Simulation summary

compound	space group	case	functional	remark	result	expt.
Ge₈Se₇S	P-1	-	r2SCAN+D4	-	E_exf per unit area 26.7 meV Å⁻²; exfoliation energy without dispersion correction 13.19 meV Å⁻²	-
Na₃Cd₂AuO₆	C2/m	-	r2SCAN	-	conduction-band effective mass 2.00 m_e	-
anti-Ruddlesden–Popper Ca₄As₂O	-	-	HSE06 with spin–orbit coupling	-	intrinsic carrier density at 900 K 4e+14 cm⁻³	-
Mg₂ScCr₃S₈	R-3m	(0001) facet, a half-occupied layer of Sc termination above Mg, from the bulk band edges	HSE06	-	surface ionisation energy 5.85 eV	-
cristobalite-like BPO₄	-	-	r2SCAN	-	temperature coefficient of the conduction band edge at room temperature (fixed lattice) -0.39 meV/K; CBM ZPR (fixed lattice) -355 meV; electron–phonon renormalisation of the conduction band minimum at room temperature with fixed lattice parameters -416 meV	-
MoPt₃	I4/mmm	(100) facet, 7.7 Å slab	r2SCAN	-	surface energy per unit area 2.43 J/m2	-
C₁₄H₁₅NO₄	C2/c	-	r2SCAN+rVV10 shifted to the HSE06 gap	-	n (E ∥ b, λ = 589 nm) 1.57; refractive index n for 589 nm light polarised at 38° to the c axis 1.85; index of refraction at 42° to the a-axis for a wavelength of 589 nm 1.96	-
Fe6AlSi	P4/mmm	-	r2SCAN with spin–orbit coupling	-	E_MAE 0.0070 meV per magnetic atom; hardness parameter κ 0.17; magnetization due to electron spin 1.79 T	Fe3Al0.5Si0.5 (alloy): saturation moment per atom 1.38 μB (10 K, spontaneous magnetisation, vibrating sample magnetometer)
Cd₄MgBeS₂Se₄	Cm	-	r2SCAN+rVV10	-	conduction-band effective mass 0.15 m_e	-
Sr₂ZnAl	Amm2	spin-orbit: if heavy	linear response in r2SCAN	-	λ 0.35	-
TiWCu	P4/nmm	-	PET-OMat-S (machine-learned potential)	-	softest optical mode frequency at q = 0 (negative if unstable) 106.1 cm⁻¹	-
SmBr₃	Cmcm	-	r2SCAN+rVV10	-	r.m.s. amplitude of vibration of samarium parallel to the a axis at 298 K 0.089 Å; r.m.s. amplitude of vibration of samarium parallel to the b axis at 298 K 0.133 Å; r.m.s. amplitude of thermal vibration of Sm along the c-axis at T = 298 K 0.103 Å; r.m.s. amplitude of vibration of bromine parallel to the a axis at 298 K 0.115 Å; r.m.s. amplitude of vibration of bromine parallel to the b axis at 298 K 0.126 Å; r.m.s. amplitude of thermal vibration of Br along the c-axis at T = 298 K 0.115 Å	-
Zr₆NiBi₂	P-62m	-	r2SCAN	-	bulk modulus 112 GPa	-
Ba₂HfO₄	Pbam	-	r2SCAN-L	-	cell volume per atom 16.7 A^3/atom	-
Cs2PtBr2Cl4	I4/mmm	-	r2SCAN+rVV10	-	m* of holes parallel to the (001) plane 4.3 m_e; c-axis hole effective mass 2.0 m_e	-
Pb₂ZnO₂Cl₂	C2/m	-	HSE06	-	computed Eg 3.53 eV	-
CaZn₂SnSi	I-4m2	-	LDA	-	formation energy -0.24 eV atom⁻¹	-
Bi₂O₂ClBr	-	neutral point defect V_Br in a sheet, -2% in-plane biaxial strain, 24-atom supercell	HSE06	doubtful	total spin moment per cell 0.000 Bohr magnetons; highest spin magnetic moment among all atomic sites 0.000 Bohr magnetons	-
BiScS₃	P2₁/m	-	r2SCAN+rVV10	-	magnitude of the Sc quadrupole coupling constant 4.41 MHz; maximum scandium nuclear quadrupole resonance (NQR) frequency 0.858 MHz	-
Nb₅AlSb₂	I4/mcm	Al_Sb + Sb_Al antisite pair, charge: 0	r2SCAN	-	formation energy of a close antisite pair 0.65 eV	-
Rh₆PdCu	C2	-	OFR2	doubtful: it includes the strain energy of another functional's geometry	relative energy taking the C2/m atomic ordering with 50% unlike-species pairs as zero -0.202 meV per atom	-
LaAl4Si3	Cmcm	-	r2SCAN	-	cell volume per atom 19.2 A^3/atom	-
BaPdP	P2₁3	-	r2SCAN	-	free-carrier plasma energy without interband screening 1.58 eV; lowest bulk plasmon energy 10.28 eV; solar absorptance at zero transmittance 57 %; luminous transmittance T_lum for a 10 nm thin film 36 %; mean interband ε″ (800–2500 nm) 21	-
Ti3B2C2	R-3m	-	r2SCAN	-	net spin moment 0.00 Bohr magnetons per atom	-
La₂Y₂O	P4/mmm	-	r2SCAN+rVV10	-	La 5d orbital occupancy per atom 2.3; band center ε_5d − EF of occupied La states -1.01 eV; La 4f orbital occupancy per atom 0.1; band center ε_4f − EF of occupied La states -1.25 eV; Y 4d orbital occupancy per atom 1.8; band center ε_4d − EF of occupied Y states -0.91 eV	-
Co₂₀Al₃B₆	Fm-3m	at 300 kelvin	r2SCAN	-	median heat-carrier MFP 42 nm; median velocity of the phonons responsible for heat conduction 3.4 km s⁻¹; median lifetime of the phonons responsible for heat conduction 9.4 ps	-
BaInBrCl₂	P2₁/m	-	r2SCAN+rVV10	-	E_above_hull 109 meV per atom; cohesive energy (E_coh) 3.80 eV atom⁻¹; ρ 4.01 g/cm3	-
Sr₂NiIr₃As₄	P-4m2	-	r2SCAN	-	volume-specific absorption cross-section σ_abs/V of a small sphere in H₂O (400–700 nm) 25 μm²/μm³; volume-specific absorption cross-section σ_abs/V of a small sphere in H₂O (700–1350 nm) 6.7 μm²/μm³	-
D019 Ni₃Sn	-	-	r2SCAN	-	electrical resistivity at 300 K 12.0 μΩ·cm	resistivity 6.5 μΩ cm (single crystal, 300 K, resistivity with current along c)
orthorhombic AlGaN₂(100) [wurtzite (11-20)] on top of rhombohedral BaSnF₆(10-10)	-	-	r2SCAN+rVV10 with HSE06 band edges	-	barrier height for holes going from AlGaN₂ to BaSnF₆ 5.81 eV; barrier height for electrons going from BaSnF₆ to AlGaN₂ 2.45 eV	-
LaAg₄Al₂	-	(100)-oriented film, thickness ≈ 10 Å, indices referred to the ordered cell, Li substituted for the outermost Ag	HSE06	-	average DOS within approximately ±0.2 eV of the Fermi level 0.438 states/eV per atom	-
Mn₃FeNi₂	P4/mmm	(110) biaxial strain, ε = -3%	r2SCAN	without LO-TO splitting	ω_max(Γ) 331 cm⁻¹	-